DFT results

PtAl2 on c-BN(001) / r²SCAN / interface energy 2.41 J/m²
SrPdP2O6 (R3) / MACE-MPA-0 (machine-learned potential) (remark: doubtful: it relaxed to a cell whose proportions differ from the given one's by over 8%; without LO-TO splitting) / highest zone-center phonon 1169 cm-1
Sr2RhPtAl4 (Amm2) / r²SCAN / interband ε2 (0.5 eV) 55 / interband ε2 (0.75 eV) 42 / interband ε2 (1 eV) 25 / interband ε2 (1.25 eV) 21 / interband ε2 (1.5 eV) 15 / interband ε2 (2 eV) 8.1
ordered Sn0.5Ge0.5 (P3m1), P = 1.5 GPa / HSE06 / lowest optical phonon at the zone centre (negative if imaginary) 36.91 cm⁻¹
hexagonal Mn5Ge3 (P63/mcm), biaxial ε_∥ = -1.2%, (0001) plane / PBEsol+DMFT / largest lasting moment of a d shell in the paramagnet 2.723 μB / largest instantaneous moment of a d shell 3.099 μB
ordered Sr0.5Ca0.5SnP (P4mm) / r2SCAN+rVV10 / quadrupole coupling size (Ca) 2.95 MHz / highest NQR line (Ca) 0.632 MHz
VP4 (C2/c), at 300 K / r²SCAN / frequency below which heat is carried (50%) 101 cm-1 / frequency below which heat is carried (90%) 226 cm-1
SrAg2ZnF8 (P-1) / r2SCAN and HSE06 / electronic permittivity 2.71 / ionic permittivity 5.23 / refractive index 1.65 / birefringence 0.238 / reflectance below the gap 0.060 / electronic polarisability 14.7 Å³ per formula unit
Y8As3TeSe4 (R-3m) / r2SCAN+rVV10 / width of hyperbolic range 0.00 eV / mean interband ε2 from 800 to 2500 nm 12
P21/m HfS3(001) on R-3m Bi2Te2Se(0001) / r2SCAN+rVV10 with HSE06 band edges / valence offset (film less substrate) -1.31 eV
ordered YPd2Ga1.5Al0.5 (P-4m2) / r²SCAN / mean Bader basin volume (Y) 16.0 Å³ / mean Bader basin volume (Pd) 23.1 Å³ / mean Bader basin volume (Ga) 16.2 Å³ / mean Bader basin volume (Al) 9.2 Å³
Ti4N3 (Cmmm) / r2SCAN-L / density of states within about 0.2 eV of the Fermi level 0.545 states/eV per atom
CuMnO2 (P-1), +0.5% uniaxial strain along [100] / PBEsol+U / largest spin moment on one atom 3.809 μB [experiment: unstrained CuMnO2 (triclinic, magnetically ordered, P-1): ordered moment = 3.05 μB (powder, for Mn, earlier neutron diffraction)]
elemental silicon-III, biaxial ε_∥ = +0.5%, (111) plane / LDA / energy relative to the unstrained cell 0.496 meV/atom / mean in-plane stress, positive in tension 0.943 GPa
Th2AlH4 (I4/mcm) / r²SCAN / absorption of a small sphere in water (400 to 700 nm) 20 μm²/μm³ / absorption of a small sphere in water (700 to 1350 nm) 4.8 μm²/μm³
Ta4CoAl (P4/mcc) / r²SCAN / field gradient Vzz (Ta) 11.3 ×10²¹ V/m² / field gradient's asymmetry (Ta) 0.14 / quadrupole coupling size (Ta) 863 MHz / highest NQR line (Ta) 185 MHz / field gradient Vzz (Co) 2.94 ×10²¹ V/m² / field gradient's asymmetry (Co) 0.00